{"formula": "Mg2Pb3S3Se2", "sg": "Imm2, No. 44", "case": "(001) in-plane biaxial strain of -1%", "xc": "GGA-PBEsol", "average volume per atom [Å³/atom]": 23}
{"formula": "Ir4SbAs3Te4", "sg": "P1, No. 1", "xc": "HSE", "average volume per atom [Å³/atom]": 20}
{"formula": "cubic perovskite potassium niobate", "xc": "r²SCAN", "average volume per atom [Å³/atom]": 13, "measured": "KNbO3 (P4mm): volume 12.98 Å³/atom (diffraction)"}
{"formula": "rock-salt calcium selenide", "sg": "Fm-3m, No. 225", "xc": "r²SCAN", "average volume per atom [Å³/atom]": 26}
{"formula": "KNa2POS3", "sg": "Cm, No. 8", "case": "at a pressure of 1 GPa", "xc": "SevenNet-l3i5 (machine-learned potential)", "average volume per atom [Å³/atom]": 22}
{"formula": "MgTiPdIn", "sg": "P4mm, No. 99", "xc": "HSE", "average volume per atom [Å³/atom]": 18}
{"formula": "LiAg4F7", "sg": "P1, No. 1", "xc": "r²SCAN", "average volume per atom [Å³/atom]": 13}
{"formula": "Cu3Ni4Ge2", "sg": "P-3m1, No. 164", "xc": "GGA-PBEsol", "average volume per atom [Å³/atom]": 11}
{"formula": "FePdPt2Ni4", "sg": "P-4m2, No. 115", "xc": "GGA-PBEsol", "average volume per atom [Å³/atom]": 12}
{"formula": "AuIn3As2Te2", "sg": "P-4m2, No. 115", "case": "at a pressure of 6 GPa", "xc": "HISS", "average volume per atom [Å³/atom]": 28}
{"formula": "BaSrCdSb2", "sg": "Cm, No. 8", "xc": "SevenNet-0 (machine-learned potential)", "remark": "doubtful: it relaxed to a cell whose proportions differ from the given one's by over 8%", "average volume per atom [Å³/atom]": 38}
{"formula": "C6H12S2", "sg": "P-1, No. 2", "xc": "r2SCAN+D3(BJ)", "average volume per atom [Å³/atom]": 10}